r2SCAN predicts that Al8Cr4Ho [I4/mmm] has an electric field gradient V_zz at Cr of -3.22 ×10²¹ V/m², a Cr quadrupolar asymmetry parameter η_Q of 0.20, a magnitude of C_Q(Cr) of 11.7 MHz and a highest pure quadrupole resonance frequency of chromium of 5.88 MHz.
r2SCAN predicts that Au3Cu4Ga2 [C2/m] has an imaginary dielectric function ε_2 (interband only) at 3 eV of 10 and an imaginary dielectric function ε_2 (interband only) at 5 eV of 5.6.
r2SCAN shifted to the HSE06 gap gives F6Li5Na [C2/m] a photon energy at which the direct absorption coefficient reaches 1 μm⁻¹ of 10.75 eV, a calculated absorption onset relative to the band gap of 0.00 eV, a photon energy at which the direct absorption coefficient reaches 10 μm⁻¹ of 10.98 eV, an absorption coefficient at 589 nm from direct transitions of 0.00 per μm and an ideal PCE at 0.5 μm absorber thickness (direct transitions only) of 0.0 %.
r2SCAN+U predicts that LiV2O5 [Pnma] has an electric field gradient V_zz at Li of -0.177 ×10²¹ V/m², a Li quadrupolar asymmetry parameter η_Q of 0.65, a magnitude of C_Q(Li) of 0.171 MHz and a highest pure quadrupole resonance frequency of lithium of 0.091 MHz.
r2SCAN predicts that N3Tb4Y [R-3m] (remark: 4f moments left out) has a largest local moment of 0.25 Bohr magnetons and a magnetic energy difference ΔE = E_other − E_FM (lowest-energy other order) of -8.5 meV per magnetic atom.
r2SCAN predicts that AuHf2Nb2 [I4/mmm] has a Hf quadrupolar asymmetry parameter η_Q of 0.00, an electric field gradient V_zz at Nb of 6.44 ×10²¹ V/m² and a Nb quadrupolar asymmetry parameter η_Q of 0.00.
r2SCAN predicts that Al2GaRu3 [Cmmm] has a CIELAB lightness L* of 61, a CIE 1976 a* coordinate of 25, a color parameter b* of -10 and a CIE 1976 a,b chroma of 27.
r2SCAN+rVV10 with HSE06 band edges gives the Fm-3m Mg2Ge (111)/Fm-3m PbSe (111) interface a valence-band edge of Mg2Ge above that of PbSe of 0.700 eV and a conduction-band edge of Mg2Ge above that of PbSe of 0.810 eV.
r2SCAN+rVV10 predicts that Cl6InLi2Rb [R-3] has a distance to the convex hull of 15 meV atom⁻¹, a cohesion energy of 3.37 eV per atom and a ρ of 2.60 g/cm^3.
r2SCAN predicts that Ga3Ir2Rh [P4/mmm] (remark: metallic, and in good metals electrons carry most of the heat) has a Pugh's ductility index (B/G) of 3.10, a longitudinal wave speed c_L of 4.88 km s⁻¹, a S-wave velocity V_S of 2.32 km s⁻¹, a mean sound velocity v_m of 2.61 km s⁻¹, a Θ_D of 324 K and a minimal lattice thermal conductivity (k_min) of 0.92 W/mK.
HSE06 gives AgAl2LaZn [Imm2] a calculated VBM–CBM gap of 0.00 eV.
r2SCAN predicts that the (110) surface of cubic Laves phase SrPd2 [Fd-3m] (ending in half a plane of Pd over SrPd) has an E_surf of 1.16 J m⁻².
r2SCAN+U predicts that CoO8P2Sr2 [P2_1/c] has a Weiss temperature θ_W of -1.4 K.
PBEsol gives AgCoIrNi [Pmm2] a mean density of states in a window of roughly ±0.2 eV centred on E_F of 1.389 states/eV per atom, an average Fermi velocity of 2.079 10⁵ m/s, a spin polarisation in the vicinity of the Fermi level of -37.85 % and a maximum site-projected spin moment of 1.652 Bohr magnetons.
r2SCAN with spin–orbit coupling predicts that holes in LaBi5O9 [Cm] (remark: The undoped crystal's own electrons and holes change the coefficient by 10 μV/K or more up to 10¹⁸ per cm³ at 900 K, and the second set's often at heavier doping and lower temperature too. Those values hang on the gap, and on giving electrons and holes the same relaxation time. r2SCAN usually makes a gap too narrow. HSE06 gives these bands a gap of 2.06 eV) has a (PF/τ)_max (300 K) of 9.5 ×10¹⁰ W/(m K² s), a (PF/τ)_max (600 K) of 11 ×10¹⁰ W/(m K² s) and a (PF/τ)_max (900 K) of 13 ×10¹⁰ W/(m K² s).
HSE06 gives HHgISe [R3m] a calculated smallest direct band-gap energy E_g,dir of 0.58 eV, a calculated electronic band gap E_g with SOC included of 0.28 eV and a calculated lowest direct bandgap including spin-orbit interaction of 0.28 eV.
HSE06 gives a strontium substitutional on calcium (SrCa) in CaCo4La [F-43m] (1 in 4) (remark: doubtful: the cells may be in different spin or electronic states, so their differences needn't come from the stated change) a mean density of states in a window of roughly ±0.4 eV centred on E_F of 0.493 states/eV per atom, a spin polarisation in the vicinity of the Fermi level of -2.82 %, a total spin magnetic moment of the cell of 23.55 Bohr magnetons and a maximum site-projected spin moment of 1.879 Bohr magnetons.
r2SCAN gives HoO4V [I4_1/amd] a second-order elastic constant C11 of 269 GPa, a second-order elastic constant C12 of 52.8 GPa, a second-order elastic constant C13 of 92.1 GPa, a second-order elastic constant C33 of 334 GPa, a second-order elastic constant C44 of 50.7 GPa and a second-order elastic constant C66 of 19.6 GPa. Experimentally, it has a C11 of 246.4 GPa, a C33 of 310.5 GPa, a C44 of 48.5 GPa and a C66 of 16.07 GPa.
r2SCAN predicts that Mo2S4Ti [C2/m] has an electric field gradient V_zz at Ti of -0.72 ×10²¹ V/m², a Ti quadrupolar asymmetry parameter η_Q of 0.42, a magnitude of C_Q(Ti) of 4.30 MHz, a highest pure quadrupole resonance frequency of titanium of 0.905 MHz, an electric field gradient V_zz at Mo of 3.37 ×10²¹ V/m² and a Mo quadrupolar asymmetry parameter η_Q of 0.51.
r2SCAN gives AlBaGa [Cm] a DOS(E_F) of 0.46 per eV per atom.
r2SCAN predicts that As4Ca2IrRh3 [P-4m2] has a compression modulus of 134 GPa.
HSE06 predicts that Ge substituting for S (site 3 of 6) in HP2-SiS2 [P21/c] (1 in 24) has a unit cell dimension a of 7.586 angstrom, a b of 7.508 angstrom, a c of 15.05 angstrom, an average of the 2 shortest interatomic distances from the doping site of 2.495 angstrom and an atomic volume change ΔΩ/Ω_0 of 0.097 %.
HISS predicts that AgIn4Ni [P4/mmm] (at 1.5 GPa) has an average volume per atom of 21.1 Å³ per atom.
r2SCAN gives the (111) surface plane of B2 AuZn [Pm-3m] an E_vac − E_F of 4.59 eV.